[r²SCAN+rVV10] orthorhombic CsBi₃Se₅ (Pnma, #62): energy above the convex hull = 0.0 meV per atom, cohesive energy per atom = 3.12 eV atom⁻¹, density ρ = 6.59 g cm⁻³, ΔE_f with SOC = -0.591 eV atom⁻¹
[r²SCAN+rVV10] TaTe5 (Cmcm), (041) surface: vacuum work function = 4.39 eV
[r2SCAN] tetragonal Y₂ScZn₂ (P4/mbm, #127): Néel temperature = 57 K, MFA critical temperature T_c = 102 K, T_CW = 40 K, magnon band width = 194 meV, largest spin-wave velocity = 29 km s⁻¹, slowest magnon speed = 21 km s⁻¹
[r2SCAN] monoclinic Ca₃Pu₂TaN₆ (C2/m, #12): avg. Bader vol. (Ca) = 12.1 Å^3, avg. Bader vol. (Pu) = 16.9 Å^3, avg. Bader vol. (Ta) = 10.7 Å^3, avg. Bader vol. (N) = 14.7 Å^3
[r²SCAN+U+rVV10] monoclinic Rb₂Fe₂Cl₇ (C2/m, #12): magnetic moment per atom = 0.00 μB/atom
[r2SCAN] tetragonal RuIr₃ (I4/mmm, #139): shear modulus of elasticity = 247 GPa, Young's modulus = 606 GPa, Poisson's ratio = 0.23, density ρ = 20.1 g cm⁻³, inverse volume compressibility = 370 GPa, elastic anisotropy index Aᵁ = 0.20; vs expt.: Ir0.75Ru0.25 (alloy, Fm-3m): bulk modulus 332 GPa (X-ray diffraction in a diamond anvil cell)
[r2SCAN] cubic La₃InB (Pm3̄m, #221): La-5d N(E_F) per eV per La atom = 0.92, La-4f N(E_F) per eV per La atom = 0.079, In-5s N(E_F) per eV per In atom = 0.012, In-5p N(E_F) per eV per In atom = 1.19, B-2p N(E_F) per eV per B atom = 0.71
[PET-OMat-S (machine-learned potential)] trigonal Ti₂W₃CN₄ (P3m1, #156): volume = 10.2 Å³ per atom
[a learned potential, on a structure that the potential relaxed and DFT didn't] orthorhombic ReNi (Pmma, #51): MLIP-relaxed volume (no DFT relaxation) = 12.54 Å³ per atom, MLFF formation energy E_form of the MLFF-optimised structure without DFT re-optimisation = 0.011 eV atom⁻¹, energy relative to competing phases from a machine-learning potential, on a geometry optimized with the potential but not with DFT = 66 meV per atom
[HSE06] tetragonal Rb₂PtO₂ (I4/mmm, #139): largest sphere-integrated Pt moment magnitude = 0.75 μB, largest sphere-integrated O moment magnitude = 0.44 μB
[r2SCAN] monoclinic Na₆Si₂S₇ (C2/c, #15): m_h* (21° from a) = 4.5 m0, b-axis hole mass m_h,b = 8.5 m0, hole effective mass along a direction 2° from [101] = 8.7 m0
[r2SCAN] Pt2NiIn (P4/mmm): volume = 15.2 Å³ per atom
[r2SCAN] rhombohedral MgIn₂SnO₆ (R3, #146) (remark: signs depend on the cell's orientation): e11 = -0.08 C m⁻², e14 = 0.11 C m⁻², e15 = -0.05 C m⁻², e22 = 0.07 C m⁻², e31 = -0.30 C m⁻², e33 = -0.86 C m⁻²
[r2SCAN] zinc blende GeSi: formation energy from the elements = 0.01 eV atom⁻¹
[r2SCAN] monoclinic HfZr₂CrC₄ (C2/m, #12), on the lattice of HfTi2CrC4: N(E) within ~0.2 eV of E_F = 0.256 states/eV per atom, near-E_F spin polarization = 42.63 %, maximum site-projected spin moment = 1.729 μB
[r2SCAN] hexagonal V₂AlB₆ (P6/mmm, #191): maximum phonon frequency ω_max at the Gamma point (no NAC) = 939 cm-1, lowest optic-mode frequency ω_opt,min = 166 cm-1, RMS phonon frequency = 547 cm-1